First-principles data

| Crystal | Space group | lab value | Functional | Result |
|---|---|---|---|---|
| cubic intermetallic ZrNi₂Al | Fm3̄m | - | DFT (PBEsol) | bulk modulus 166 GPa |
| hexagonal intermetallic BaPt₂Cd₇ | P6/mmm | - | DFT (r2SCAN) | net magnetic moment 0.0 μB/atom |
| trigonal strontium magnesium nitride SrMg₂N₂ | P3̄m1 | - | DFT (PBEsol) | calculated smallest direct gap 1.843 eV |
| tetragonal intermetallic FeCoRh₃Sn | I4/mmm | - | DFT (r2SCAN) | shear modulus 53 GPa; Young's modulus 146 GPa |
| monoclinic intermetallic ScIn₉ | C2/m | - | DFT (r2SCAN) | bulk modulus 50 GPa |
| elpasolite (dipotassium sodium aluminum hexafluoride) | - | density = 2.99 g/cm³ (elpasolite, given as specific gravity) | r2SCAN+rVV10 | density 3.10 g/cm³; energy above competing phases -51 meV/atom; cohesive energy 4.72 eV/atom |
| anosovite-type tritantalum pentanitride | - | formation enthalpy = -849.8 kJ/mol (powder, high-temperature oxide melt drop solution calorimetry) | DFT (r2SCAN) | formation energy -1.3 eV/atom |
| KSbF6 | P-31c | - | DD-r2SCANH with spin-orbit coupling | calculated band gap 12.9 eV |